Simulation summary

Q: What does DFT-HSE06 give for a (11-20) slab of O3-sodium cobalt oxide (space group R-3m, no. 166) (8.7 Å film)?
A: The calculated minimum direct band gap is 2.615 eV.

Q: What does DFT-r2SCAN give for lithium borocarbide (LiBC) (space group P63/mmc, no. 194) (at 3 GPa)?
A: The calculated minimum direct band gap is 1.641 eV.

Q: What does TPSS give for a sheet of MgZnPI (+3% uniaxial strain in its plane, at right angles to a shortest lattice vector)?
A: The calculated minimum direct band gap is 1.070 eV.

Experiment gives Si (diamond, Fd-3m) at ambient pressure a smallest direct gap of 3.4 eV (approximate).
Task: estimate the revPBE result for 2H-silicon (at 8 GPa).
Answer: calculated minimum direct band gap 1.200 eV

Q: What does DFT (LDA) give for SbAsNb2O8 (space group P1, no. 1)?
A: The calculated minimum direct band gap is 1.851 eV.

Task: estimate the HSE06@PBE result for zinc aluminate spinel.
Answer: calculated minimum direct band gap 5.952 eV

Task: estimate the DFT-PBEsol result for delafossite CuYO2 (space group R-3m, no. 166).
Answer: calculated minimum direct band gap 2.679 eV

In experiments on LaGaO3 (Pnma), the band gap is 4.4 eV.
Task: estimate the DFT (LDA) result for LaGaO3 (space group Imma).
Answer: calculated minimum direct band gap 3.583 eV